Simulation summary

Task: estimate the HSE06 hybrid DFT result for K2TiBrCl5 (I4mm).
Answer: theoretical minimum direct band gap 3.00 eV

In experiments on NaOsO3 (Pnma), the band gap is 0.1 eV (extrapolated to 0 K, by optical conductivity).
Q: What does r2SCAN meta-GGA give for NaOsO3 (R-3c)?
A: The theoretical minimum direct band gap is 0.93 eV.

Q: What does HSE06 hybrid DFT give for RuPo2 (Pa-3)?
A: The theoretical minimum direct band gap is 0.84 eV.

Q: What does HSE06 hybrid DFT give for diiridium trisulfide (Ir2S3) (Pbcn)?
A: The theoretical minimum direct band gap is 1.82 eV.

In the lab, BaF2 (fluorite, Fm-3m) shows a smallest direct gap of 11.0 eV (single crystal, Γ15-Γ1 interband transition, above exciton peak, reflection spectra).
Task: estimate the GGA-PBE result for BaF2 (I4/mmm).
Answer: theoretical minimum direct band gap 4.82 eV

Q: What does HSE06+D3 give for Hg3Se2S (C2)?
A: The theoretical minimum direct band gap is 1.47 eV, the theoretical density is 9.02 g/cc and the energy relative to competing phases is 4 meV per atom.

Q: What does HSE06 hybrid DFT give for LiSc2NbO6 (R3)?
A: The theoretical minimum direct band gap is 5.67 eV.

When SrGeO3 (Pm-3m) is measured, the smallest direct gap is 3.5 eV (cubic perovskite). When SrGeO3 (triclinic, P-1) is measured, the density is 4.47 g/cm³ (direct density measurement).
Task: estimate the HSE06 hybrid DFT result for cubic perovskite strontium metagermanate.
Answer: theoretical minimum direct band gap 2.81 eV, theoretical density 6.32 g/cc and energy relative to competing phases 123 meV per atom

Task: estimate the HSE06 hybrid DFT result for CaMnZnP2 (P21/m).
Answer: theoretical minimum direct band gap 1.42 eV

Q: What does HSE06 hybrid DFT give for CsCd4As3 (P4/mmm)?
A: The theoretical minimum direct band gap is 0.83 eV.

Task: estimate the r2SCAN meta-GGA result for K5IO6 (P31m).
Answer: theoretical minimum direct band gap 2.31 eV

Q: What does r2SCAN meta-GGA give for cubic perovskite KOsO3?
A: The theoretical minimum direct band gap is 0.97 eV.